Simulation summary

Rb3Y2ScSe3S3 (space group C2/m) by r²SCAN => volume 28.0 Å^3/atom
intermetallic Cu6Zn3Al (space group P21/m) by r²SCAN => volume 12.3 Å^3/atom
KSi2P3 (space group C2/c) by HSE => volume 22.6 Å^3/atom [experiment: volume = 22.44 Å³/atom (296 K, diffraction)]
AgSi2Sb2As (space group Cc) by PET-OMat-S (machine-learned potential) => volume 26.9 Å^3/atom
intermetallic Rh6ZnGa5 (space group Cmmm) by r²SCAN => volume 13.4 Å^3/atom
scheelite-type CaMoO4 (space group I41/a) by r2SCAN+rVV10 => volume 12.8 Å^3/atom [experiment: volume = 12.99 Å³/atom (298 K, diffraction)]
Cs2Ag3GaTe4 (cesium silver gallium telluride) (space group Ibam) by r2SCAN+rVV10 => volume 32.0 Å^3/atom
Hf2FePdCu2Al2 (space group P-4m2) by r²SCAN => volume 15.0 Å^3/atom
Cs2TaOBr5 (space group I4mm) by PET-MAD-S 1.6 (machine-learned potential) => volume 34.1 Å^3/atom
intermetallic Sr2Pd3Al5 (space group Ibam) by r²SCAN => volume 20.2 Å^3/atom
Ga2GeSe4 (space group Cccm) by r²SCAN => volume 24.2 Å^3/atom
intermetallic NiPdAg4 (space group Pmmm) by SevenNet-0 (machine-learned potential) => volume 16.2 Å^3/atom
KNp2Cl8 (potassium neptunium chloride) (space group P-1) by r2SCAN+rVV10 => volume 25.2 Å^3/atom
Ba3Be3As2PH3 (space group R3), +1.6% biaxial strain in the (10-10) plane by GGA-PBEsol => volume 18.0 Å^3/atom
ordered Hg0.2Zn0.8S (space group I-4), -0.8% equibiaxial strain in (001) by r2SCAN+SOC => volume 20.5 Å^3/atom
CsIF6 (space group R-3), -2% biaxial strain in the (10-10) plane by r²SCAN => volume 18.4 Å^3/atom
YAl3O6 (yttrium aluminum oxide) (space group C2/c) by r²SCAN => volume 10.7 Å^3/atom
Hf4GaPbAs6 (hafnium gallium lead arsenide) (space group I-42m) by r²SCAN => volume 19.7 Å^3/atom
YCoC2 (space group Amm2) by r²SCAN => volume 11.9 Å^3/atom
intermetallic V3Pd4 (space group P6/mmm) by r²SCAN => volume 14.1 Å^3/atom
Y2MnSe2S2 (space group Imma) by GGA-PBEsol => volume 24.8 Å^3/atom
ordered Cd0.8Mg0.2Se0.4Te0.6 (space group R3m) by GGA-PBEsol => volume 31.4 Å^3/atom
ordered Mg0.4Cd0.6Te (space group Imm2) by r²SCAN => volume 34.6 Å^3/atom
TiCoNiCu (space group F-43m) by r²SCAN => volume 11.9 Å^3/atom